Task: estimate the DFT-LDA result for tetragonal Ni3 Rh1 Zn4 (#123).
Answer: density of electronic states g(E) within roughly 0.2 eV on either side of the Fermi level 0.318 states/eV per atom

Task: estimate the r²SCAN+U result for monoclinic Li2 Mn3 O8 Te1 (#15).
Answer: ΔE_hull 26 meV/atom, calculated density 4.54 g/cc and formation energy per atom including spin-orbit coupling -1.892 eV atom⁻¹

Q: What does r2SCAN meta-GGA give for cubic Mg1 Ni1 Ti1 Zn1 (#216)?
A: The optical absorption per unit volume of a small spherical particle in water between 400 and 700 nm is 15 μm²/μm³ and the optical absorption per unit volume of a small spherical particle in water between 700 and 1350 nm is 6.1 μm²/μm³.

Task: estimate the r2SCAN meta-GGA result for Cr2AlC MAX phase (P63/mmc).
Answer: thermal expansion coefficient along the a axis at 300 K 9.3 10⁻⁶/K, thermal expansion coefficient along the b axis at 300 K 9.3 10⁻⁶/K and c-axis CTE at 300 K 9.5 10⁻⁶/K
Experimentally, it has a linear thermal expansion coefficient of 12.8 10⁻⁶/K (powder, in the basal plane, 298 to 1073 K, high-temperature X-ray diffraction) and a linear thermal expansion coefficient of 12.1 10⁻⁶/K (211 MAX phase, along c, high-temperature diffraction).

Q: What does r2SCAN meta-GGA give for orthorhombic Bi2 O7 Ti2 (#46)?
A: The G-modulus is 27 GPa and the E is 76 GPa.

Q: What does r2SCAN meta-GGA give for tetragonal Ge3 W4 (#139)?
A: The volume is 17 Å3/atom.

Q: What does HSE06 hybrid DFT give for monoclinic Cl2 Ti1 (#7)?
A: The calculated band gap is 1.9 eV.

Q: What does r2SCAN meta-GGA give for monoclinic Ba8 In2 Pt1 (#12)?
A: The volume is 44 Å3/atom.

Q: What does GGA-PBEsol give for trigonal F6 Hg1 In1 Rb1 (#149)?
A: The volume is 20 Å3/atom.

Q: What does r2SCAN meta-GGA give for orthorhombic Mn1 S3 Sc1 Tl1 (#63)?
A: The calculated band gap is 1.5 eV.

Q: What does HSE06 hybrid DFT give for monoclinic Ca2 N8 Si5 (#9)?
A: The calculated band gap is 4.7 eV.
In the lab, it shows an optical gap of 4.96 eV (roughly, at an unstated temperature, by diffuse reflection, on a powder).

Q: What does r2SCAN meta-GGA give for monoclinic Bi2 O5 Ru1 (#14)?
A: The heat of formation is -1.2 eV atom⁻¹.

Task: estimate the r²SCAN+rVV10 result for trigonal Bi2 Ca2 Sr1 (#164) (300 K).
Answer: cubic-to-harmonic force ratio in percent at classical thermal displacements 20, four-phonon scattering as a percentage of all scattering of heat-carrying phonons 7 and Wigner coherence term as a percentage of total κ_L 2

Task: estimate the r²SCAN+rVV10 result for Sr2RuGa (R3m).
Answer: volume 32 Å3/atom

Q: What does r²SCAN+rVV10 with HSE06 band edges give for hexagonal tantalum diboride (0001) on a cubic strontium oxide (100) substrate (remark: this method failed a lab check: a barrier's change between two metals on one substrate)?
A: The n-type Schottky barrier is 0.31 eV and the p-type Schottky barrier is 4.47 eV.

Q: What does PBEsol+D3(BJ) give for wurtzite InSb (P63mc) (+4.5% shear strain between [0001] and [1-100]) (remark: doubtful: differences from other cells or methods may come from unequal k-meshes, smearings or other settings)?
A: The lowest zone-center optical phonon frequency (negative if imaginary) is 22.61 cm-1.

Q: What does r²SCAN+rVV10 give for monolayer PtS2 on Cu(100)?
A: The rigid work of separation is 1.344 J/m², the equilibrium interlayer distance d_eq is 2.074 Å and the WF of the contact is 4.651 eV.

Task: estimate the r²SCAN+rVV10 result for orthorhombic At1 Gd1 Se1 (#59).
Answer: in-plane conduction-band effective mass 3.8 m0, electron effective mass m_n* (density of states) 7.2 m0, N_C (300 K) 4.9e+20 cm⁻³, energy offset of the next same-spin conduction band 0.00 eV, effective mass of holes 0.85 m0 and in-plane hole effective mass m*_h,∥ 0.96 m0

Q: What does r²SCAN+rVV10 give for monoclinic As1 B1 F1 H4 N1 O4 (#9)?
A: The electric field gradient V_zz at N is 0.49 ×10²¹ V/m², the nitrogen electric field gradient (EFG) asymmetry parameter is 0.96, the N quadrupolar coupling magnitude is 0.242 MHz, the highest N NQR frequency is 0.240 MHz, the electric field gradient V_zz at B is 0.076 ×10²¹ V/m² and the boron electric field gradient (EFG) asymmetry parameter is 0.97.

Task: estimate the r²SCAN+rVV10 with HSE06 band edges result for chlorine on the oxygen site (ClO) in smirnite (Bi2O2(TeO3)) (Wyckoff position 4c at (0.21, 0.25, 0.35), growth conditions giving the defect its lowest formation energy).
Answer: formation energy at the VBM for charge state +1 -1.03 eV and formation energy at the VBM for charge state -1 4.46 eV

Task: estimate the rev-vdW-DF2 result for orthorhombic La3 Ni1 (#62).
Answer: volume 29 Å3/atom

Task: estimate the DD-RSH-CAM, as a correction to r²SCAN+rVV10 result for the (0001) surface of CsLuO2 (P63/mmc).
Answer: surface ionisation energy (DD-RSH-CAM) 3.09 eV and E_vac − E_CBM (DD-RSH-CAM) -2.26 eV

Q: What does r2SCAN meta-GGA give for trigonal Ba3 Mg1 Nb2 O9 (#164) (600 K)?
A: The lattice contribution to the thermal conductivity is 2.8 W/(m K), the isotope-pure lattice thermal conductivity (LTC) is 2.8 W/(m K), the lattice thermal conductivity of a polycrystal with 100 nm grains is 2.4 W/(m K), the phonon thermal diffusivity is 0.99 mm²/s, the ρc_v is 2.84 MJ/(m³ K) and the mode-heat-capacity-weighted average anharmonic linewidth as a percentage of frequency is 4.8.

Q: What does r2SCAN meta-GGA give for tetragonal Pd1 Ta1 (#129) (+3% (001) biaxial strain)?
A: The lowest zone-center optical phonon frequency (negative if imaginary) is 126.2 cm-1.